Simulation summary

compound & symmetry & case & method & remark & result & experiment \\
\hline
ZrTa$_2$N & #129 & - & r²SCAN & - & permittivity at 633 nm (ε1) -6.9; permittivity at 633 nm (ε2) 15 & - \\
a-ZnO-SnO$_2$-In$_2$O$_3$ (38.6 mol% SnO$_2$ and 17 mol% In$_2$O$_3$, balance ZnO) & - & - & r2SCAN+rVV10 & a learned potential made the glass & harmonic heat capacity (500 K) 0.463 J/(g K); harmonic heat capacity (600 K) 0.476 J/(g K) & - \\
RbCsPdC2 & P3m1 & - & TPSS & - & computed band gap 1.78 eV & - \\
EuCuSb & #194 & 121Sb Mössbauer spectroscopy & r²SCAN & - & isomer shift against InSb (Sb) 2.08 mm/s; quadrupole coupling (Sb) 3.39 mm/s; field gradient Vzz (Sb) -7.74 ×10²¹ V/m²; field gradient's asymmetry (Sb) 0.00 & - \\
delafossite AgAlO2 & R-3m & Mo substituting for Al, 1 in 7 & PBEsol+SOC & - & net spin moment of the cell 2.963 μB; largest spin moment on one atom 2.280 μB; largest orbital moment on one atom, in size 0.054 μB & - \\
Hf3NbO8 & Cmmm & - & PBEsol+DMFT & - & largest lasting moment of a d shell in the paramagnet 0.935 μB; largest instantaneous moment of a d shell 1.479 μB & - \\
C18H13Br & P-1 & - & r2SCAN+rVV10 & - & distance to the next valence band 0.11 eV & - \\
Y$_2$Pt$_4$In$_3$Ge & #115 & - & r²SCAN & - & energy of formation -0.78 eV/atom & - \\
HfNb$_5$CrN$_7$ & #107 & - & r²SCAN & - & lattice constant a 3.089 Å; lattice constant c 31.28 Å; density 8.823 g/cm³; mean distance to the nearest neighbour 2.164 Å & - \\
ScIrGe & #62 & - & r2SCAN, from the optical spectrum & - & plasma energy of the free electrons 1.81 eV & - \\
Fe$_2$As & #129 & - & BLYP & - & volume 14.5 Å³/atom & volume = 13.10 Å³/atom (diffraction) \\
Cu$_2$SnCl$_6$ & #146 & (0001)-plane biaxial strain: -3% & HSE06+D3(BJ) & - & lowest optical phonon at the zone centre (negative if imaginary) 59.46 cm⁻¹ & - \\
ThPuCl$_6$ & #148 & - & r2SCAN+rVV10 & - & site moments (Th) 0.10 μB; site moments (Pu) 5.36 μB & - \\
FrOCN & #46 & - & r²SCAN & - & quadrupole coupling size (O) 7.00 MHz; highest NQR line (O) 2.10 MHz; field gradient Vzz (N) -1.44 ×10²¹ V/m²; field gradient's asymmetry (N) 0.25; quadrupole coupling size (N) 0.709 MHz; highest NQR line (N) 0.576 MHz & - \\
Y2Se3 & Fddd & - & r2SCAN+SOC & - & undoped Seebeck coefficient with scattering by density of states (900 K) -366 μV/K & - \\
HfMn$_4$As$_2$ & #136 & - & PBEsol+DMFT & - & largest lasting moment of a d shell in the paramagnet 0.700 μB; largest instantaneous moment of a d shell 2.114 μB; mass enhancement of the quasiparticles 1.835 & - \\
Sr$_3$BCNCl$_2$ & #62 & - & r²SCAN & - & distance to the next valence band 0.00 eV & - \\
Ba$_3$P$_2$Se$_8$ & #14 & - & r2SCAN+rVV10 & - & distance to the next valence band 0.07 eV & - \\
KScH2As2O8 & C2/c & - & r2SCAN+SOC & - & valence spin splitting 0.00 meV; valence spin splitting coefficient α 0.00 eV Å; conduction spin splitting 0.00 meV; conduction spin splitting coefficient α 0.00 eV Å & - \\
Ni5RuRh4 & C2/m & - & r²SCAN & - & mean Bader basin volume (Ni) 10.6 Å³; mean Bader basin volume (Ru) 13.7 Å³; mean Bader basin volume (Rh) 14.3 Å³ & - \\
BaMn2P2O & P4/mmm & - & PBEsol & - & volume 16.0 Å³/atom & - \\
TiIr$_3$ (110) [Pm-3m]/GaP (110) [F-43m] contact & - & - & r2SCAN+rVV10 with HSE06 band edges & this method failed a lab check: a barrier's change between two metals on one substrate & electron barrier 1.24 eV; hole barrier 0.975 eV & - \\
Ba$_2$AuAlO$_4$ & #123 & - & r²SCAN & - & volume 15.6 Å³/atom & - \\
Y$_5$CuAu$_4$ & #123 & - & r²SCAN & - & plasma frequency 4.97 eV; rms Fermi velocity 6.44 ×10⁵ m/s; resistivity times mean free path 13.4 ×10⁻¹⁶ Ω m²; lowest plasma frequency 4.38 eV; highest plasma frequency 5.24 eV; resistivity times mean free path along best axis 11.7 ×10⁻¹⁶ Ω m² & - \\